At the DFT (r2SCAN) level, Zr3C2N (I4/mmm) shows an avg. Bader charge (Zr) of 2.02 e, an avg. Bader charge (C) of -2.08 e and an avg. Bader charge (N) of -1.90 e.

At the MACE-MPA-0 (machine-learned potential) level, Ba3CaPb2O9 (P-3m1) shows a lowest ω$_{opt}$(Γ) (< 0 if imaginary) of -122.0 cm-1.

According to r2SCAN+rVV10, Cu2TiF8 (C2/m) has a closest Cu–F contact distance of 1.84 Å and a closest Ti–F contact distance of 1.87 Å.

According to r2SCAN with HSE06 band edges, antisite Zn on the Ge sublattice (Zn(Ge)) in wurtzite-stannite Cu2ZnGeS4 (Pmn21, #31) (at the defect's most favorable μ limit) has a formation energy with the Fermi level at midgap of 1.32 eV.

According to hybrid DFT (HSE06), LaMgAl$_{11}$O$_{19}$ (P6$_{3}$mc) has a calculated E$_{gap}$ of 6.87 eV.

At the DFT (r2SCAN) level, VCrAlC (P-3m1) shows a zz component of the V electric-field-gradient tensor in its principal axis system of 0.93 ×10²¹ V/m², an asymmetry parameter of the electric field gradient at V of 0.16, an absolute value of the nuclear quadrupole coupling constant of vanadium of 1.17 MHz, a V NQR frequency ν$_{NQR}$ (highest line) of 0.250 MHz, a zz component of the Cr electric-field-gradient tensor in its principal axis system of -0.61 ×10²¹ V/m² and an asymmetry parameter of the electric field gradient at Cr of 0.44.

According to DFT (r2SCAN), Mn$_{5}$Fe$_{5}$Ga$_{2}$ (C2/m) has a maximum local moment m$_{max}$ of 3.80 Bohr magnetons, a volume magnetization μ$_{0M}$ of 1.66 T, a modulus of the electron spin polarization P(E$_{F}$) of 42 % and an energy change from FM to the most stable non-FM ordering of -32 meV per magnetic atom.

At the DFT (r2SCAN) level, Li3Ce2MnS6 (C2/m) shows a closest Li–S contact distance of 2.63 Å, a closest Mn–S contact distance of 2.65 Å and a closest Ce–S contact distance of 2.76 Å.

According to DFT (r2SCAN), Li$_{2}$AgPuCl$_{6}$ (R3) has a ΔH$_{f}$ of -1.91 eV/atom.

At the DFT (r2SCAN) level, Fe3Co2 (R-3m) shows a CIELAB lightness L* of 76, a CIELAB a* of 3, a b* value of -1 and a CIELAB chroma of 3.

According to r2SCAN+U, Ba$_{4}$Mn$_{3}$ScO$_{12}$ (R$\bar{3}$m) has a square root of the c-axis mean-square displacement (MSD) of O at 298 K of 0.086 Å and an rms displacement of O perpendicular to c at 298 K of 0.084 Å.

At the r2SCAN+rVV10 level, Ca$_{2}$N (R$\bar{3}$m) shows a CIELAB lightness L* of 52, a CIELAB a* of -2, a b* value of -1 and a CIELAB chroma of 2.

According to r2SCAN+rVV10, TlHgScBr$_{6}$ (P312) has a formation energy relative to the convex hull of 50 meV atom⁻¹, a cohesive energy of 3.02 eV/atom, a ρ of 5.14 g/cm³ and a DFT+SOC formation energy of -1.196 eV/atom.

At the DFT (r2SCAN) level, Y2Ir6B (Fm-3m) shows an avg. Bader charge (Y) of 1.74 e, an avg. Bader charge (Ir) of -0.61 e and an avg. Bader charge (B) of 0.17 e.

According to DFT (r2SCAN), EuP6N12H4 (Fmm2) has a B/G of 1.55, a v$_{l}$ of 7.44 km/s, a transverse elastic wave velocity v$_{t}$ of 4.38 km/s, a Debye velocity of 4.86 km/s, a characteristic Debye temperature Θ of 657 K and a minimum lattice thermal conductivity of 1.9 W m⁻¹ K⁻¹.

According to GFN1-xTB (tight binding), 1T-WS$_{2}$ has a volume of 16.2 Å^3/atom. In experiments on WS2 (R3m), the volume is 17.74 Å³/atom (diffraction).